Calculated properties

According to r²SCAN, intermetallic CoRu3 in P-6m2 (for T = 300 K) (remark: metallic, and in good metals electrons carry most of the heat; the lattice part leaves out scattering by electrons, so may be too high) has an electronic thermal conductivity at 300 K from the Wiedemann–Franz law (PBEsol) of 75 W m-1 K-1, a phonon thermal conductivity of 16 W m-1 K-1, a phonon thermal conductivity of the isotopically pure crystal of 20 W m-1 K-1, a κ_lat (grain size 100 nm) of 13 W m-1 K-1, a lattice thermal diffusivity of 5.5 mm²/s, a CV per unit volume of 2.97 MJ/(m³ K) and a heat-capacity-weighted mean anharmonic linewidth relative to frequency (%) of 0.47.
According to r²SCAN, the cobalt aluminum silicide Co2Al2Si in P-3m1 (remark: metallic, and in good metals electrons carry most of the heat) has an electronic thermal conductivity LσT at 300 K (Wiedemann–Franz) of 62 W m-1 K-1, a K/G of 1.67, a longitudinal acoustic velocity of 7.76 km s⁻¹, a shear-wave speed cs of 4.48 km s⁻¹, a Debye sound velocity vD of 4.97 km s⁻¹, a ΘD of 635 K and a glass limit of κ_lat of 1.7 W m-1 K-1.
At the r²SCAN level, intermetallic Nb2RuAl3 in P63/mmc (remark: metallic, and in good metals electrons carry most of the heat) shows an electronic thermal conductivity LσT at 300 K (Wiedemann–Franz) of 16 W m-1 K-1, a K/G of 1.81, a longitudinal acoustic velocity of 6.87 km s⁻¹, a shear-wave speed cs of 3.88 km s⁻¹, a Debye sound velocity vD of 4.31 km s⁻¹, a ΘD of 516 K and a glass limit of κ_lat of 1.3 W m-1 K-1.
At the r²SCAN level, the yttrium indium nitride Y2InN in P63/mmc (remark: metallic, and in good metals electrons carry most of the heat) shows an electronic thermal conductivity LσT at 300 K (Wiedemann–Franz) of 14 W m-1 K-1, a K/G of 1.62, a longitudinal acoustic velocity of 5.23 km s⁻¹, a shear-wave speed cs of 3.04 km s⁻¹, a Debye sound velocity vD of 3.38 km s⁻¹, a ΘD of 363 K and a glass limit of κ_lat of 0.82 W m-1 K-1.
At the r²SCAN level, V2Pt3Zn in P4/mmm (remark: metallic, and in good metals electrons carry most of the heat) shows an electronic thermal conductivity LσT at 300 K (Wiedemann–Franz) of 40 W m-1 K-1, a K/G of 1.86, a longitudinal acoustic velocity of 4.92 km s⁻¹, a shear-wave speed cs of 2.75 km s⁻¹, a Debye sound velocity vD of 3.06 km s⁻¹, a ΘD of 375 K and a glass limit of κ_lat of 0.98 W m-1 K-1.
At the r²SCAN level, intermetallic YZn5 in P6/mmm (remark: metallic, and in good metals electrons carry most of the heat) shows an electronic thermal conductivity LσT at 300 K (Wiedemann–Franz) of 46 W m-1 K-1, a K/G of 1.61, a longitudinal acoustic velocity of 4.92 km s⁻¹, a shear-wave speed cs of 2.87 km s⁻¹, a Debye sound velocity vD of 3.18 km s⁻¹, a ΘD of 371 K and a glass limit of κ_lat of 0.91 W m-1 K-1.
At the r²SCAN level, the nickel aluminum arsenide Ni5AlAs in P4/mmm (remark: metallic, and in good metals electrons carry most of the heat) shows an electronic thermal conductivity LσT at 300 K (Wiedemann–Franz) of 62 W m-1 K-1, a K/G of 2.13, a longitudinal acoustic velocity of 6.23 km s⁻¹, a shear-wave speed cs of 3.35 km s⁻¹, a Debye sound velocity vD of 3.74 km s⁻¹, a ΘD of 489 K and a glass limit of κ_lat of 1.4 W m-1 K-1.
According to r²SCAN, ZrAgInAl in Pmmm (remark: metallic, and in good metals electrons carry most of the heat) has an electronic thermal conductivity LσT at 300 K (Wiedemann–Franz) of 55 W m-1 K-1, a K/G of 1.85, a longitudinal acoustic velocity of 4.95 km s⁻¹, a shear-wave speed cs of 2.78 km s⁻¹, a Debye sound velocity vD of 3.09 km s⁻¹, a ΘD of 343 K and a glass limit of κ_lat of 0.81 W m-1 K-1.
At the r²SCAN level, Mg3Pd3In in R-3m (remark: metallic, and in good metals electrons carry most of the heat) shows an electronic thermal conductivity LσT at 300 K (Wiedemann–Franz) of 57 W m-1 K-1, a K/G of 3.12, a longitudinal acoustic velocity of 4.47 km s⁻¹, a shear-wave speed cs of 2.12 km s⁻¹, a Debye sound velocity vD of 2.38 km s⁻¹, a ΘD of 270 K and a glass limit of κ_lat of 0.70 W m-1 K-1.
According to r2SCAN+rVV10, Y4AsTe3 in Cmmm (remark: metallic, and in good metals electrons carry most of the heat) has a Wiedemann–Franz estimate of the electron thermal conductivity in r2SCAN at 300 K of 17 W m-1 K-1, a K/G of 1.80, a longitudinal acoustic velocity of 4.45 km s⁻¹, a shear-wave speed cs of 2.51 km s⁻¹, a Debye sound velocity vD of 2.80 km s⁻¹, a ΘD of 274 K and a glass limit of κ_lat of 0.57 W m-1 K-1.
At the r²SCAN level, hcp hafnium in P63/mmc (for T = 300 K) (remark: metallic, and in good metals electrons carry most of the heat; the lattice part leaves out scattering by electrons, so may be too high) shows an electronic thermal conductivity LσT at 300 K (Wiedemann–Franz) of 26 W m-1 K-1, a phonon thermal conductivity of 18 W m-1 K-1, a phonon thermal conductivity of the isotopically pure crystal of 18 W m-1 K-1, a κ_lat (grain size 100 nm) of 13 W m-1 K-1, a lattice thermal diffusivity of 9.7 mm²/s, a CV per unit volume of 1.81 MJ/(m³ K) and a heat-capacity-weighted mean anharmonic linewidth relative to frequency (%) of 0.67. Experiment gives Hf (P63/mmc) a thermal conductivity of 22 W/(m K) (273 K).
At the r²SCAN level, A15 Mo3Ge (remark: metallic, and in good metals electrons carry most of the heat) shows an electronic thermal conductivity LσT at 300 K (Wiedemann–Franz) of 48 W m-1 K-1, a K/G of 1.99, a longitudinal acoustic velocity of 6.51 km s⁻¹, a shear-wave speed cs of 3.57 km s⁻¹, a Debye sound velocity vD of 3.98 km s⁻¹, a ΘD of 480 K and a glass limit of κ_lat of 1.2 W m-1 K-1. In the lab, it shows a Debye temperature of 510 K (polycrystal, calorimetric, low-temperature specific heat).
According to r²SCAN, V3SiC2 in P63/mmc (remark: metallic, and in good metals electrons carry most of the heat) has an electronic thermal conductivity LσT at 300 K (Wiedemann–Franz) of 18 W m-1 K-1, a K/G of 1.80, a longitudinal acoustic velocity of 8.71 km s⁻¹, a shear-wave speed cs of 4.92 km s⁻¹, a Debye sound velocity vD of 5.47 km s⁻¹, a ΘD of 745 K and a glass limit of κ_lat of 2.2 W m-1 K-1.
According to r²SCAN, Ca4GeAs in P4/mmm (remark: metallic, and in good metals electrons carry most of the heat) has an electronic thermal conductivity LσT at 300 K (Wiedemann–Franz) of 12 W m-1 K-1, a K/G of 1.54, a longitudinal acoustic velocity of 5.13 km s⁻¹, a shear-wave speed cs of 3.02 km s⁻¹, a Debye sound velocity vD of 3.35 km s⁻¹, a ΘD of 323 K and a glass limit of κ_lat of 0.65 W m-1 K-1.
At the r²SCAN level, intermetallic Sc2Rh3In in P-3m1 (remark: metallic, and in good metals electrons carry most of the heat) shows an electronic thermal conductivity LσT at 300 K (Wiedemann–Franz) of 42 W m-1 K-1, a K/G of 2.18, a longitudinal acoustic velocity of 5.45 km s⁻¹, a shear-wave speed cs of 2.91 km s⁻¹, a Debye sound velocity vD of 3.25 km s⁻¹, a ΘD of 380 K and a glass limit of κ_lat of 0.97 W m-1 K-1.
At the r²SCAN level, TiAl3-type Pd3In in I4/mmm (remark: metallic, and in good metals electrons carry most of the heat) shows an electronic thermal conductivity LσT at 300 K (Wiedemann–Franz) of 170 W m-1 K-1, a K/G of 3.34, a longitudinal acoustic velocity of 4.47 km s⁻¹, a shear-wave speed cs of 2.07 km s⁻¹, a Debye sound velocity vD of 2.33 km s⁻¹, a ΘD of 275 K and a glass limit of κ_lat of 0.75 W m-1 K-1.
According to r²SCAN, the lithium silicide Li2Si in R-3m (remark: metallic, and in good metals electrons carry most of the heat) has an electronic thermal conductivity LσT at 300 K (Wiedemann–Franz) of 41 W m-1 K-1, a K/G of 1.25, a longitudinal acoustic velocity of 7.10 km s⁻¹, a shear-wave speed cs of 4.42 km s⁻¹, a Debye sound velocity vD of 4.87 km s⁻¹, a ΘD of 567 K and a glass limit of κ_lat of 1.4 W m-1 K-1.
According to r²SCAN, ScGe2 in Cmcm (at 300 K) (remark: metallic, and in good metals electrons carry most of the heat; the lattice part leaves out scattering by electrons, so may be too high) has an electronic thermal conductivity LσT at 300 K (Wiedemann–Franz) of 38 W m-1 K-1, a lattice thermal conductivity along the a axis of 7.9 W m-1 K-1, a κL along b of 3.8 W m-1 K-1 and a lattice part of the thermal conductivity along c of 9.1 W m-1 K-1.
According to r²SCAN, intermetallic BaPdCuGa in R3m (remark: metallic, and in good metals electrons carry most of the heat) has an electronic thermal conductivity LσT at 300 K (Wiedemann–Franz) of 23 W m-1 K-1, a K/G of 2.91, a longitudinal acoustic velocity of 3.54 km s⁻¹, a shear-wave speed cs of 1.72 km s⁻¹, a Debye sound velocity vD of 1.93 km s⁻¹, a ΘD of 201 K and a glass limit of κ_lat of 0.47 W m-1 K-1.
At the r²SCAN level, intermetallic SrGa4 in I4/mmm (remark: metallic, and in good metals electrons carry most of the heat) shows an electronic thermal conductivity LσT at 300 K (Wiedemann–Franz) of 39 W m-1 K-1, a K/G of 1.82, a longitudinal acoustic velocity of 4.17 km s⁻¹, a shear-wave speed cs of 2.35 km s⁻¹, a Debye sound velocity vD of 2.61 km s⁻¹, a ΘD of 283 K and a glass limit of κ_lat of 0.65 W m-1 K-1.
According to r²SCAN, Fe3PtN in Pm-3m (remark: metallic, and in good metals electrons carry most of the heat) has an electronic thermal conductivity at 300 K from the Wiedemann–Franz law (PBEsol) of 32 W m-1 K-1, a K/G of 2.98, a longitudinal acoustic velocity of 5.35 km s⁻¹, a shear-wave speed cs of 2.58 km s⁻¹, a Debye sound velocity vD of 2.90 km s⁻¹, a ΘD of 383 K and a glass limit of κ_lat of 1.2 W m-1 K-1.
At the r²SCAN level, CuAsSe in P-3m1 (remark: metallic, and in good metals electrons carry most of the heat) shows an electronic thermal conductivity at 300 K from the Wiedemann–Franz law (PBEsol) of 15 W m-1 K-1, a K/G of 3.44, a longitudinal acoustic velocity of 4.20 km s⁻¹, a shear-wave speed cs of 1.92 km s⁻¹, a Debye sound velocity vD of 2.16 km s⁻¹, a ΘD of 232 K and a glass limit of κ_lat of 0.58 W m-1 K-1.
According to r²SCAN, the molybdenum silicide Mo3Si4 in I4/mmm (remark: metallic, and in good metals electrons carry most of the heat) has an electronic thermal conductivity LσT at 300 K (Wiedemann–Franz) of 20 W m-1 K-1, a K/G of 1.29, a longitudinal acoustic velocity of 8.16 km s⁻¹, a shear-wave speed cs of 5.04 km s⁻¹, a Debye sound velocity vD of 5.56 km s⁻¹, a ΘD of 692 K and a glass limit of κ_lat of 1.8 W m-1 K-1.
According to r²SCAN, WNiPt2 in Pmmm (remark: metallic, and in good metals electrons carry most of the heat) has an electronic thermal conductivity at 300 K from the Wiedemann–Franz law (PBEsol) of 81 W m-1 K-1, a K/G of 2.18, a longitudinal acoustic velocity of 5.03 km s⁻¹, a shear-wave speed cs of 2.68 km s⁻¹, a Debye sound velocity vD of 3.00 km s⁻¹, a ΘD of 369 K and a glass limit of κ_lat of 0.99 W m-1 K-1.
According to r²SCAN, the lanthanum zinc nitride La2ZnN2 in I4/mmm (remark: metallic, and in good metals electrons carry most of the heat) has an electronic thermal conductivity at 300 K from the Wiedemann–Franz law (PBEsol) of 22 W m-1 K-1, a K/G of 1.68, a longitudinal acoustic velocity of 5.28 km s⁻¹, a shear-wave speed cs of 3.04 km s⁻¹, a Debye sound velocity vD of 3.38 km s⁻¹, a ΘD of 383 K and a glass limit of κ_lat of 0.92 W m-1 K-1.
At the r²SCAN level, intermetallic Y2CoGa3 in Cm (remark: metallic, and in good metals electrons carry most of the heat) shows an electronic thermal conductivity LσT at 300 K (Wiedemann–Franz) of 10 W m-1 K-1, a K/G of 1.47, a longitudinal acoustic velocity of 4.90 km s⁻¹, a shear-wave speed cs of 2.93 km s⁻¹, a Debye sound velocity vD of 3.24 km s⁻¹, a ΘD of 358 K and a glass limit of κ_lat of 0.83 W m-1 K-1.
At the r²SCAN level, LaAu2 in P6/mmm (remark: metallic, and in good metals electrons carry most of the heat) shows an electronic thermal conductivity LσT at 300 K (Wiedemann–Franz) of 23 W m-1 K-1, a K/G of 5.48, a longitudinal acoustic velocity of 2.93 km s⁻¹, a shear-wave speed cs of 1.12 km s⁻¹, a Debye sound velocity vD of 1.27 km s⁻¹, a ΘD of 131 K and a glass limit of κ_lat of 0.34 W m-1 K-1.
According to r²SCAN, Sc2MgO in R-3m (remark: metallic, and in good metals electrons carry most of the heat) has an electronic thermal conductivity LσT at 300 K (Wiedemann–Franz) of 15 W m-1 K-1, a K/G of 1.92, a longitudinal acoustic velocity of 6.62 km s⁻¹, a shear-wave speed cs of 3.67 km s⁻¹, a Debye sound velocity vD of 4.09 km s⁻¹, a ΘD of 471 K and a glass limit of κ_lat of 1.2 W m-1 K-1.
At the r²SCAN level, the zirconium ruthenium carbide ZrRu3C in Pm-3m (remark: metallic, and in good metals electrons carry most of the heat) shows an electronic thermal conductivity LσT at 300 K (Wiedemann–Franz) of 64 W m-1 K-1, a K/G of 1.66, a longitudinal acoustic velocity of 7.07 km s⁻¹, a shear-wave speed cs of 4.09 km s⁻¹, a Debye sound velocity vD of 4.54 km s⁻¹, a ΘD of 567 K and a glass limit of κ_lat of 1.5 W m-1 K-1.
According to r²SCAN, the yttrium germanide YGe2 in Cmmm (for T = 300 K) (remark: metallic, and in good metals electrons carry most of the heat; the lattice part leaves out scattering by electrons, so may be too high) has an electronic thermal conductivity LσT at 300 K (Wiedemann–Franz) of 13 W m-1 K-1, a lattice thermal conductivity along the a axis of 1.6 W m-1 K-1, a κL along b of 0.72 W m-1 K-1 and a lattice part of the thermal conductivity along c of 2.1 W m-1 K-1.
At the r²SCAN level, intermetallic Sc2IrSn in P4/mmm (remark: metallic, and in good metals electrons carry most of the heat) shows an electronic thermal conductivity LσT at 300 K (Wiedemann–Franz) of 25 W m-1 K-1, a K/G of 2.43, a longitudinal acoustic velocity of 4.33 km s⁻¹, a shear-wave speed cs of 2.23 km s⁻¹, a Debye sound velocity vD of 2.50 km s⁻¹, a ΘD of 276 K and a glass limit of κ_lat of 0.67 W m-1 K-1.
According to r²SCAN, intermetallic Y4PtGa12 in Im-3m (remark: metallic, and in good metals electrons carry most of the heat) has an electronic thermal conductivity LσT at 300 K (Wiedemann–Franz) of 26 W m-1 K-1, a K/G of 1.43, a longitudinal acoustic velocity of 4.83 km s⁻¹, a shear-wave speed cs of 2.91 km s⁻¹, a Debye sound velocity vD of 3.21 km s⁻¹, a ΘD of 361 K and a glass limit of κ_lat of 0.85 W m-1 K-1.